1. C6H10Ag2I2N2S2 (space group #2): r²SCAN+rVV10 modulus of rigidity (G) 6.6 GPa, Young's modulus (Y) 17.3 GPa, transverse contraction ratio 0.31, density 3.36 g/cm³, bulk modulus of elasticity 14.4 GPa, AU 1.2
2. Co12Zr2P7 (space group #174): r²SCAN modulus of rigidity (G) 120 GPa, Young's modulus (Y) 306 GPa, transverse contraction ratio 0.28, density 7.66 g/cm³, bulk modulus of elasticity 231 GPa, AU 0.01
3. RhLa6Ge2S14 (space group #1): r²SCAN modulus of rigidity (G) 32.5 GPa, Young's modulus (Y) 83.2 GPa, transverse contraction ratio 0.28, density 4.69 g/cm³, bulk modulus of elasticity 62.7 GPa, AU 0.10
4. AlPt5Hf (space group #123): r²SCAN modulus of rigidity (G) 96 GPa, Young's modulus (Y) 250 GPa
5. BiScBa (space group #139): r²SCAN+rVV10 modulus of rigidity (G) 19.9 GPa, Young's modulus (Y) 50.9 GPa, transverse contraction ratio 0.28, density 6.34 g/cm³, bulk modulus of elasticity 38.0 GPa, AU 1.1
6. BiLuTe3 (space group #160): r²SCAN+rVV10 modulus of rigidity (G) 20 GPa, Young's modulus (Y) 50 GPa
7. Cr2HoSi2 (space group #139): r²SCAN modulus of rigidity (G) 70.5 GPa, Young's modulus (Y) 172 GPa, transverse contraction ratio 0.22, density 6.46 g/cm³, bulk modulus of elasticity 103 GPa, AU 0.51
8. CsY4BiTe4 (space group R-3m): r²SCAN modulus of rigidity (G) 25 GPa, Young's modulus (Y) 63 GPa
9. barium tungstate (space group #141): r²SCAN modulus of rigidity (G) 14 GPa, Young's modulus (Y) 38 GPa
10. SrPt(PO4)2 (space group C2/c): r²SCAN modulus of rigidity (G) 44.8 GPa, Young's modulus (Y) 114 GPa, transverse contraction ratio 0.27, density 5.11 g/cm³, bulk modulus of elasticity 73.6 GPa, AU 0.90
11. CaIn4Se7 (space group Pmn21): r²SCAN+rVV10 modulus of rigidity (G) 10.2 GPa, Young's modulus (Y) 26.0 GPa, transverse contraction ratio 0.27, density 4.72 g/cm³, bulk modulus of elasticity 18.6 GPa, AU 1.0
12. FGT (space group #194): r²SCAN+rVV10 modulus of rigidity (G) 23.1 GPa, Young's modulus (Y) 60.3 GPa, transverse contraction ratio 0.31, density 7.05 g/cm³, bulk modulus of elasticity 40.2 GPa, AU 2.7; vs experiment: density = 7.3 g/cm³ (hexagonal, calculated from X-ray cell)
13. uranium tetraboride (space group #127): r²SCAN modulus of rigidity (G) 189 GPa, Young's modulus (Y) 423 GPa, transverse contraction ratio 0.12, density 9.25 g/cm³, bulk modulus of elasticity 184 GPa, AU 0.08; vs experiment: shear modulus = 191.6 GPa (polycrystal, resonant ultrasound), Young's modulus = 440 GPa (ThB4 type), Poisson's ratio = 0.15 (polycrystal, resonant ultrasound spectroscopy), density = 9.32 g/cm³ (tetragonal), bulk modulus = 194.2 GPa (polycrystal, resonant ultrasound)
14. Ga8Cu6Co (space group #221): r²SCAN modulus of rigidity (G) 33 GPa, Young's modulus (Y) 90 GPa
15. YTi2Sn (space group Cmcm): r²SCAN modulus of rigidity (G) 52.6 GPa, Young's modulus (Y) 131 GPa, transverse contraction ratio 0.25, density 5.61 g/cm³, bulk modulus of elasticity 86.7 GPa, AU 0.98
16. LiMn2O3 (space group P1): r²SCAN+U modulus of rigidity (G) 67 GPa, Young's modulus (Y) 171 GPa
17. MnBa2Te3 (space group #62): r²SCAN modulus of rigidity (G) 17 GPa, Young's modulus (Y) 44 GPa
18. YbAuSi (space group Imm2): r²SCAN modulus of rigidity (G) 52.9 GPa, Young's modulus (Y) 134 GPa, transverse contraction ratio 0.26, density 11.3 g/cm³, bulk modulus of elasticity 92.8 GPa, AU 0.24
19. SrCu3Si2 (space group P6/mmm): r²SCAN modulus of rigidity (G) 47 GPa, Young's modulus (Y) 122 GPa
20. Mn2FeTi3P6O24 (space group #146): r²SCAN+U modulus of rigidity (G) 55.2 GPa, Young's modulus (Y) 145 GPa, transverse contraction ratio 0.31, density 3.27 g/cm³, bulk modulus of elasticity 128 GPa, AU 0.09
21. HfS3 (space group P21/m): r²SCAN+rVV10 modulus of rigidity (G) 28 GPa, Young's modulus (Y) 70 GPa
22. ScZr5C6 (space group C2/m): r²SCAN modulus of rigidity (G) 153 GPa, Young's modulus (Y) 371 GPa, transverse contraction ratio 0.22, density 6.09 g/cm³, bulk modulus of elasticity 217 GPa, AU 0.01
23. Fe2ZrB2 (space group #139): r²SCAN modulus of rigidity (G) 140 GPa, Young's modulus (Y) 346 GPa, transverse contraction ratio 0.24, density 6.99 g/cm³, bulk modulus of elasticity 222 GPa, AU 1.6
24. Sn2CaSrO6 (space group #146): r²SCAN modulus of rigidity (G) 55 GPa, Young's modulus (Y) 145 GPa